Calculated properties

According to GGA-PBEsol, HfNbC2 (P4/mmm) has a mean linear thermal expansion coefficient at 300 K of 5.585 10⁻⁶/K, a mean Grüneisen parameter at 300 K of 1.794, a heat capacity at constant pressure at 300 K of 75.48 J/(mol K) and an entropy at 298.15 K of 73.28 J/(mol K). According to PET-OMAD-S (machine-learned potential), hexagonal niobium diboride (NbB2) has a mean linear thermal expansion coefficient at 300 K of 8.259 10⁻⁶/K, a mean Grüneisen parameter at 300 K of 2.049, a heat capacity at constant pressure at 300 K of 50.67 J/(mol K) and an entropy at 298.15 K of 40.68 J/(mol K). Experimentally, NbB2 (P6/mmm) has a linear thermal expansion coefficient of 8 10⁻⁶/K, a heat capacity of 48 J/(mol K) (hexagonal) and a standard entropy of 38.1 J/(mol K) (298.15 K, low-temperature heat capacity). At the GGA-PBEsol level, rock-salt titanium carbide (TiC) shows a mean linear thermal expansion coefficient at 300 K of 5.508 10⁻⁶/K, a mean Grüneisen parameter at 300 K of 1.565, a heat capacity at constant pressure at 300 K of 34.08 J/(mol K) and an entropy at 298.15 K of 23.68 J/(mol K). As measured, TiC (Fm-3m) has a linear thermal expansion coefficient of 7.4 10⁻⁶/K (B1 (NaCl), MC_x), a heat capacity of 33.8 J/(mol K) (NaCl type) and a standard entropy of 24.3 J/(mol K) (B1, 298 K). At the GGA-PBEsol level, Hf₃AlB₈ (P6/mmm) shows a mean linear thermal expansion coefficient at 300 K of 5.833 10⁻⁶/K, a mean Grüneisen parameter at 300 K of 1.526, a heat capacity at constant pressure at 300 K of 195.0 J/(mol K) and an entropy at 298.15 K of 165.1 J/(mol K). At the PET-OMAD-S (machine-learned potential) level, Nb₇Au (Im3̄m) shows a mean linear thermal expansion coefficient at 300 K of 8.264 10⁻⁶/K, a mean Grüneisen parameter at 300 K of 1.777, a heat capacity at constant pressure at 300 K of 193.84 J/(mol K) and an entropy at 298.15 K of 289.76 J/(mol K). According to PET-OMAD-S (machine-learned potential), SrCa (P4/mmm) has a mean linear thermal expansion coefficient at 300 K of 23.30 10⁻⁶/K, a mean Grüneisen parameter at 300 K of 1.132, a heat capacity at constant pressure at 300 K of 50.22 J/(mol K) and an entropy at 298.15 K of 95.32 J/(mol K). At the PET-OMAD-S (machine-learned potential) level, Cr (Im-3m) (at 2 GPa) shows a mean linear thermal expansion coefficient at 300 K of 8.489 10⁻⁶/K, a mean Grüneisen parameter at 300 K of 1.956, a heat capacity at constant pressure at 300 K of 22.40 J/(mol K) and an entropy at 298.15 K of 22.63 J/(mol K). In the lab, Cr (Im-3m) at ambient pressure shows a Grüneisen parameter of 1.19, a heat capacity of 23.9 J/(mol K) (300 K) and a standard entropy of 23.85 J/(mol K) (298 K). In the lab, Cr (bcc, Im-3m) at ambient pressure shows a linear thermal expansion coefficient of 6 10⁻⁶/K. According to GGA-PBEsol, B2 Mo₀.₅W₀.₅ (MoW) has a mean linear thermal expansion coefficient at 300 K of 4.698 10⁻⁶/K, a mean Grüneisen parameter at 300 K of 1.693, a heat capacity at constant pressure at 300 K of 47.72 J/(mol K) and an entropy at 298.15 K of 61.10 J/(mol K). According to GGA-PBEsol, antifluorite Li2S (Fm-3m) has a mean linear thermal expansion coefficient at 300 K of 21.72 10⁻⁶/K, a mean Grüneisen parameter at 300 K of 1.213, a heat capacity at constant pressure at 300 K of 63.78 J/(mol K) and an entropy at 298.15 K of 58.86 J/(mol K). Experiment gives it a standard entropy of 60.7 J/(mol K) (cubic, 298 K). According to DFT-LDA, rock-salt barium telluride (BaTe) (Fm3̄m) has a mean linear thermal expansion coefficient at 300 K of 13.39 10⁻⁶/K, a mean Grüneisen parameter at 300 K of 1.419, a heat capacity at constant pressure at 300 K of 50.00 J/(mol K) and an entropy at 298.15 K of 98.14 J/(mol K). In the lab, it shows a standard entropy of 99.6 J/(mol K) (298 K). At the GGA-PBEsol level, Ba₂AlGaSi₂H₂ (Cm) shows a mean linear thermal expansion coefficient at 300 K of 12.01 10⁻⁶/K, a mean Grüneisen parameter at 300 K of 1.172, a heat capacity at constant pressure at 300 K of 150.72 J/(mol K) and an entropy at 298.15 K of 202.32 J/(mol K). According to PET-OMAD-S (machine-learned potential), rock-salt ScS (Fm-3m) has a mean linear thermal expansion coefficient at 300 K of 10.53 10⁻⁶/K, a mean Grüneisen parameter at 300 K of 1.533, a heat capacity at constant pressure at 300 K of 45.00 J/(mol K) and an entropy at 298.15 K of 49.50 J/(mol K).